DFT results

r²SCAN and r²SCAN+rVV10 predicts that CdZnSe2 [I-42d] (remark: signs depend on the cell's orientation) has a lattice contribution to the linear electro-optic coefficient r$_{63}$ of -0.64 pm/V and a lattice contribution to the linear electro-optic coefficient r$_{41}$ of -0.43 pm/V.
r²SCAN gives L12 ScAl3 [Pm-3m] a unit-cell edge length a of 4.085 Å. In the lab, it shows a = 4.106 Å (L12).
r²SCAN with HSE06 band edges predicts that C on As's site in NaCdAs [Pnma] (in the growth that favours it most) has a formation energy for E$_{F}$ in the middle of the band gap of 3.66 eV.
r²SCAN predicts that RbKNaSb [P63mc] has a longitudinal wave velocity of the polycrystalline aggregate of 3.082 km s⁻¹, a transverse wave speed c$_{T}$ in a polycrystalline solid of 1.807 km s⁻¹ and a Debye characteristic temperature from elastic data of 175.0 K.
r²SCAN gives the (100) surface of Co4Zn [I4/m] (8.3 Å film) a specific surface energy of 2.24 J/m².
r²SCAN with HSE06's shift gives amorphous As34S34Se32 (remark: a learned potential made the glass; this method failed a lab check: Tauc gap, between like materials) a calculated optical band gap (Tauc) of 1.762 eV.
HSE06 gives VMgO$_{3}$ [Cmcm] (-0.8% biaxial strain in the (100) plane) an average volume per atom of 13.7 Å³/atom. As measured, unstrained VMgO3 (Cmmm) has a volume of 13.88 Å³/atom (diffraction).
BEEF-vdW predicts that SnNbZr$_{2}$S$_{8}$ [P2/m] has a N(E) within ~0.4 eV of E$_{F}$ of 0.297 states/eV per atom.
PBEsol gives Au$_{2}$PtBa$_{3}$As$_{3}$ [R32] an average volume per atom of 26.2 Å³/atom.
r²SCAN predicts that Cu$_{3}$GeTe$_{2}$ [P6$_{3}$/mmc] has a N(E) within ~0.4 eV of E$_{F}$ of 0.312 states/eV per atom.
r²SCAN predicts that Sc$_{2}$O$_{3}$ [R-3c] has an EFG tensor eigenvalue V$_{zz}$ for Sc of 1.92 ×10²¹ V/m², a scandium electric field gradient (EFG) asymmetry parameter of 0.00, an abs(C$_{Q}$) for Sc of 10.2 MHz, a highest Sc NQR frequency of 2.19 MHz, an EFG tensor eigenvalue V$_{zz}$ for O of -1.41 ×10²¹ V/m² and an oxygen electric field gradient (EFG) asymmetry parameter of 0.14.
PBEsol predicts that HgLiRbTe$_{2}$ [I-4m2] has an average volume per atom of 31.1 Å³/atom.
r²SCAN gives Al$_{2}$RhCo [P4/mmm] an elastic stiffness constant C$_{11}$ of 330 GPa, an elastic stiffness constant C$_{12}$ of 129 GPa, an elastic stiffness constant C$_{13}$ of 127 GPa, an elastic stiffness constant C$_{33}$ of 368 GPa, an elastic stiffness constant C$_{44}$ of 137 GPa and an elastic stiffness constant C$_{66}$ of 139 GPa.
r²SCAN+rVV10 with HSE06 band edges predicts that CaSnO$_{3}$(0001) [R-3]/SnO$_{2}$(101) [P4$_{2}$/mnm] has a valence band step from SnO$_{2}$ to CaSnO$_{3}$ of 0.995 eV and a conduction band step from SnO$_{2}$ to CaSnO$_{3}$ of 2.95 eV.
r²SCAN+rVV10 with dielectric-dependent hybrid r²SCAN band edges gives CuAlTe$_{2}$(110) [I-42d]/InGaAs$_{2}$(100) [P-4m2] [zincblende (110)] (remark: not checked against measurements) a valence band step from InGaAs$_{2}$ to CuAlTe$_{2}$ of -0.07 eV and a conduction band step from InGaAs$_{2}$ to CuAlTe$_{2}$ of 1.58 eV.
r²SCAN gives NpTl$_{2}$Li$_{2}$S$_{4}$ [C2/m] a modulus of the Np atomic spin moment with SO coupling of 2.79 μB and a net spin moment μ$_{S}$ from a spin-orbit calculation of 2.86 μB per formula unit.
vdW-DF-C09 gives BiPb$_{2}$Sr [P4/mmm] (+0.8% biaxial strain in the (110) plane) an average volume per atom of 31.2 Å³/atom.
r²SCAN gives Ni2MnIn [Fm-3m] a relative change in magnetic moment per unit volumetric strain, (dM/M)/(dV/V) of 0.72 and a K of 139 GPa.
r²SCAN predicts that Zn$_{5}$Eu [P6/mmm] has a mean Eu Bader volume of 20.1 Å^3 and a mean Zn Bader volume of 17.0 Å^3.
r²SCAN gives BiSc2IrO8 [Cmmm] (at 300 K) a frequency ω at which the normalized cumulative κ$_{L}$ reaches 50% of 72 cm^-1 and a frequency ω at which the normalized cumulative κ$_{L}$ reaches 90% of 205 cm^-1.
r²SCAN+rVV10 gives C$_{8}$HKN$_{4}$O$_{2}$ [P2$_{1}$/c] an effective electron mass at 2° to the a direction of 2.2 mₑ, an electron effective mass at 2° from c* of 8.5 mₑ and a m$_{e}$* along b of 29 mₑ.
r²SCAN gives Pd$_{2}$ZrSr [P4/mmm] an abs(C$_{Q}$) for Zr of 26.1 MHz, a highest Zr NQR frequency of 7.83 MHz, an EFG tensor eigenvalue V$_{zz}$ for Pd of -6.64 ×10²¹ V/m², a palladium electric field gradient (EFG) asymmetry parameter of 0.00, an abs(C$_{Q}$) for Pd of 106 MHz and a highest Pd NQR frequency of 31.8 MHz.
DD-RSH-CAM gives a Sm atom occupying a Pt lattice site in Pt$_{2}$SnS$_{6}$ [C2/m] (remark: 4f levels left out) a charge-state transition level (0/−) referenced to the VBM of 0.30 eV and a charge-state transition level (0/−) under the CBM of 1.69 eV.
HSE06 + SOC predicts that holes in SbS2 [C2/m] has a Seebeck coefficient at 600 K and a carrier concentration of 1e+18 cm⁻³ of 712 μV K⁻¹, a Seebeck coefficient at 600 K and a carrier concentration of 1e+19 cm⁻³ of 514 μV K⁻¹, a Seebeck coefficient at 600 K and a carrier concentration of 1e+20 cm⁻³ of 322 μV K⁻¹ and a Seebeck coefficient at 600 K and a carrier concentration of 1e+21 cm⁻³ of 150 μV K⁻¹.
HSE06 gives Al$_{3}$GaP$_{2}$As$_{2}$ [C2] an average volume per atom of 21.6 Å³/atom.
r²SCAN+rVV10 gives Zn2SnSe4 [I-4] an elastic stiffness constant C$_{16}$ of -0.4 GPa.
r²SCAN predicts that MoNbTa$_{4}$ [C2/m] (remark: metallic, and in good metals electrons carry most of the heat) has a Pugh's ductility index (B/G) of 3.64, a longitudinal speed of sound of 4.43 km s⁻¹, a transverse speed of sound of 1.99 km s⁻¹, a Debye velocity of 2.24 km s⁻¹, a Debye temperature T$_{D}$ of 257 K and a minimum lattice thermal conductivity of 0.69 W/mK.
HSE06 gives InCdBr$_{3}$ [Cmcm] a calculated lowest direct bandgap of 3.35 eV and a calculated fundamental gap including spin–orbit effects of 3.16 eV.
r²SCAN predicts that NbLuO$_{4}$ [P2/c] (at 600 K) has a lattice thermal conductivity along the a axis of 3.2 W/mK, a lattice thermal conductivity along the b axis of 2.6 W/mK and a lattice thermal conductivity along the c axis of 3.5 W/mK.
r²SCAN+rVV10 gives La$_{2}$SbO [P4/nmm] a real part of the dielectric function at 633 nm of 7.6 and an imaginary part of the dielectric function at 633 nm of 3.2.
HSE06 gives Si on C's site next to interstitial C in 4H-SiC [P63mc] a metastable charge-state transition level (+/0) referenced to the VBM of 1.82 eV and a metastable charge-state transition level (+/0) under the CBM of 1.32 eV.
r²SCAN gives Nb$_{4}$CaO$_{11}$ [P6$_{3}$22] a heat of formation of -3.02 eV per atom.